At the r2SCAN+rVV10 level, monoclinic SbTeI in C2/m, no. 12 shows a hole mass in the heaviest direction of 1.17 mₑ, a holes' distance to the next band at their edge of 0.52 eV, an electrons' least distance to the next band, among the states near their edge of 0.77 eV, a holes' least distance to the next band, among the states near their edge of 0.21 eV, a greatest mass of either carrier in any direction of 1.25 mₑ and a greater of the two carriers' density-of-states masses of 1.19 mₑ.
At the r²SCAN level, trigonal Sc2Zn5Na2S9 in P3m1, no. 156 shows a density of 3.49 g/cm³, an energy above competing phases of 18 meV/atom and a cohesive energy of 3.88 eV/atom.
According to r2SCAN+rVV10, monoclinic Ca3Li2Sb4 in P21/c, no. 14 has a density of 4.30 g/cm³ and a cohesive energy of 3.26 eV/atom.
At the GGA-PBE level, B1 LiCl (pressure: 4 GPa) shows a theoretical smallest direct gap of 6.874 eV. In the lab, LiCl (rock salt, Fm-3m) at ambient pressure shows a band gap of 9.4 eV (mostly low-temperature values).
According to r²SCAN, orthorhombic LuPO4 in Cmcm, no. 63 has an energy of formation of -3.16 eV per atom. In experiments on LuPO4 (I41/amd), the formation enthalpy is -1956 kJ/mol (powder, 298.15 K, oxide-melt solution calorimetry).
At the r²SCAN level, orthorhombic Co4CsS4 in Cmmm, no. 65 shows a density of 3.96 g/cm³, an energy above competing phases of 46 meV/atom, a cohesive energy of 4.10 eV/atom and a states at Fermi level of 0.20 per eV per atom.
According to AM05, cubic AuCs in Pm-3m, no. 221 (+2.4% (110) biaxial strain, out-of-plane dimension fixed) has a theoretical smallest direct gap of 1.593 eV.
At the SevenNet-0 (machine-learned potential) level, orthorhombic ordered Cd0.25Mg0.75S0.5Te0.5 in Cmm2, no. 35 shows a shear modulus (Hill average) of 13.67 GPa, a Young's modulus (Hill average) of 36.89 GPa, a Poisson's ratio (Hill average) of 0.349, a longitudinal speed of sound in a polycrystal of 4.028 km/s, a transverse speed of sound in a polycrystal of 1.938 km/s and an elastic Debye temperature of 211.7 K.
At the r²SCAN level, tetragonal Sn2AuSc2Li in I-42d, no. 122 shows a shear modulus of 37.9 GPa and a Young's modulus of 97 GPa.
According to PBE+D3(BJ), hexagonal WSTe in P-6m2, no. 187 (-2.4% (0001) biaxial strain) has a lattice constant a of 3.232 Å, a lattice constant c of 13.09 Å, a density of 9.637 g/cm³, a mean distance to the nearest neighbour of 2.559 Å, a shortest distance from Te to its first shell of neighbours of 2.693 Å and a longest distance from Te to its first shell of neighbours of 2.693 Å.
According to r2SCAN+rVV10, rhombohedral ZrPbO3 in R3c, no. 161 has a density of 8.04 g/cm³, an energy above competing phases of 27 meV/atom and a cohesive energy of 6.29 eV/atom. In experiments on ZrPbO3 (Pbam), the density is 8.3 g/cm³.
According to the Wannier-Mott model (on r2SCAN's masses and permittivity), Ag2ZnSiS4 in Pc has a radius of the exciton by the Wannier-Mott model of 17.6 Å and a binding energy of the exciton by the Wannier-Mott model of 0.070 eV.